Simulation summary

Compound & Space group & System & experimental value & Method & Remark & Result \\
\hline
Ba₅CrN₅ & C2/m, No. 12 & at 600 K & - & r2SCAN+rVV10 & - & 50% quantile of the κL-weighted phonon frequency distribution 30 cm⁻¹; 90% quantile of the κL-weighted phonon frequency distribution 79 cm⁻¹ \\
CaCrP2O7 & P-1 & - & - & r2SCAN+U & - & average on-site force constant of Ca 111 N/m; average on-site force constant of Cr 206 N/m; average on-site force constant of P 1025 N/m; average on-site force constant of O 362 N/m \\
Cs₅InCl₆ & C2/m, No. 12 & - & - & r2SCAN+rVV10 & - & electron density-of-states effective mass 1.9 mₑ; effective DOS Nc (T = 300 K) 6.8e+19 per cm³; E_CB2 − E_CB1 0.13 eV; hole effective mass mh* 9.0 mₑ; valence-band density-of-states effective mass 12 mₑ; valence-band effective DOS at 300 K 9.9e+20 per cm³ \\
FeSi-type OsSi & P213 & at 300 K & - & r2SCAN & - & 50% quantile of the κL-weighted phonon frequency distribution 73 cm⁻¹; 90% quantile of the κL-weighted phonon frequency distribution 159 cm⁻¹ \\
MgHg₂SSe₂ (100) & Cmc2₁, No. 36 & 12.7 Å film & - & LDA & - & surface electron affinity (EA) 4.88 eV \\
ordered Hf₀.₂₅Zr₀.₇₅Ru & R-3m, No. 166 & - & - & r2SCAN & metallic, and in good metals electrons carry most of the heat & B/G 2.10; longitudinal wave speed cL 5.57 km s⁻¹; transverse sound velocity 3.01 km s⁻¹; average sound speed v_avg 3.36 km s⁻¹; θ_Debye 387 K; κL,min 0.97 W/(m·K) \\
Zr₄Cu₃ & I4/mmm, No. 139 & - & - & r2SCAN & - & interband ε2 at 3 eV 15; interband ε2 at 5 eV 8.6 \\
SrRuO₃ (SRO) & P6₃/mmc, No. 194 & - & SrRuO3 (orthorhombic perovskite, Pnma): bulk modulus = 192 GPa (powder, 300 K, high-pressure XRD equation of state) & r2SCAN & - & incompressibility 133 GPa \\